DFT results

Within r2SCAN, the manganese cobalt antimonide Mn3Co4Sb (space group I4/mmm, No. 139) is found to have a reflectance trough wavelength of 720 nm and a reflectivity at the dip of 37 %.

NaCuNi3O8 (space group R-3m) was studied in r2SCAN+U, where its shear modulus equals 41 GPa and its Young's modulus equals 102 GPa.

Within r2SCAN, the calcium mercury oxide CaHgO2 (space group R-3m, No. 166) (300 K) is found to have a median heat-carrier MFP of 53 nm, a median group velocity of heat-carrying phonons of 2.9 km s⁻¹ and a thermal-conductivity-weighted median phonon lifetime of 20 ps.

Zn4V2O9 (space group P-3c1) was studied in r2SCAN shifted to the HSE06 gap, where its zero-frequency electronic refractive index equals 2.39, its clamped-ion dielectric permittivity ε(∞) equals 5.71, its index of refraction at 589 nm equals 2.54, its long-wavelength birefringence equals 0.168, its birefringence value (Δn) at λ = 589 nm equals 0.206 and its V-number equals 11.

Within r2SCAN+U, Fe4OF7 (space group Cc) is found to have a formation energy from the elements of -2.39 eV per atom.

Within r2SCAN, the silver bismuth fluoride Ag2BiF6 (space group C2/m, No. 12) is found to have a size of the spin moment per silver atom with spin-orbit interaction included of 0.31 μ_B and a total spin magnetization with SOC of 0.97 μB per formula unit.

Within r2SCAN+rVV10, the cesium niobium sulfide Cs3Nb2S11 (space group P21/c, No. 14) is found to have a band-gap shift per unit pressure of -68.1 meV/GPa, a calculated ∂Eg/∂(ln V) of 1.18 eV, a calculated V(∂Eg^dir/∂V) of 1.19 eV and a hydrostatic bulk modulus of 17.4 GPa.

NiCrO4 (nickel chromate) (space group Cmcm, No. 63) was studied in r2SCAN, where its maximum local moment m_max equals 1.57 μ_B, its μ_0M_s equals 0.00 T and its energetic preference for ferromagnetism over the lowest-lying alternative ordering equals -15 meV per magnetic atom.

Within r2SCAN, the strontium rhodium iridium arsenide Sr2Rh3IrAs4 (space group P-4m2, No. 115) is found to have a NN Rh–As separation of 2.46 Å, a NN Ir–As separation of 2.54 Å and a NN Sr–As separation of 3.26 Å.

Within r2SCAN+U, the (10-10) facet of cadmium zinc molybdenum oxide CdZnMo3O8 (space group P63mc, No. 186) is found to have a surface ionisation energy of 4.87 eV.

Fe2Sc2GeSiC (space group Cm, No. 8) was studied in r2SCAN, where its stiffness matrix element C44 equals 113 GPa, its stiffness matrix element C55 equals 77.3 GPa, its stiffness matrix element C66 equals 76.4 GPa, its stiffness matrix element C15 equals 18.3 GPa, its stiffness matrix element C25 equals 1.9 GPa and its stiffness matrix element C35 equals 2.0 GPa.

intermetallic Mo4W5 (space group C2/m, No. 12) was studied in r2SCAN, where its near-Fermi-level density of states (DOS, window half-width ≈ 0.2 eV) equals 0.481 states/eV per atom.

the yttrium ruthenium germanide Y2RuGe2 (space group C2/m, No. 12) (u: 4.0, double counting: fixed, bands: r2scan, kelvin: 600) was studied in r2SCAN+DMFT at 600 K with U = 4 eV and a fixed double counting, where its DMFT magnetic-ion character of the band-edge states (lesser of the two edge values, 0 if there is no gap or a broad band defines it) equals 0.00 %.

the cadmium zinc oxide CdZn3O4 (space group R-3m, No. 166) (lattice parameters set to MgZn3O4 values) was studied in HSE06, where its calculated band gap equals 2.30 eV. As measured, CdZn3O4 (alloy, P63mc) has a band gap of 2.46 eV (film, near-band-edge luminescence).

Within r2SCAN, intermetallic LaScCu10 (space group Pmmm, No. 47) is found to have an Im ε_inter at ħω = 0.5 eV of 107, an Im ε_inter at ħω = 0.75 eV of 62, an Im ε_inter at ħω = 1 eV of 32, an Im ε_inter at ħω = 1.25 eV of 19, an Im ε_inter at ħω = 1.5 eV of 12 and an Im ε_inter at ħω = 2 eV of 10.

intermetallic ZrTiFe2 (space group P4/mmm, No. 123) was studied in r2SCAN, where its Curie point Tc equals 1010 K, its TMF equals 1280 K and its paramagnetic Curie temperature θp equals 1280 K.